First-principles data

V₆CoGa (P-4m2, #115) was studied in r2SCAN, where its net moment equals 0.01 μB/atom. Within PBEsol+U, ilmenite-type NiTiO₃ (R-3-type order, 25% pairs of dissimilar atoms) is found to have a net moment of 0.40 μB/atom. Experimentally, NiTiO3 (R-3) has a saturation moment per atom of 0.446 μB (in a saturating field, 1.5 K, pulsed-field magnetisation).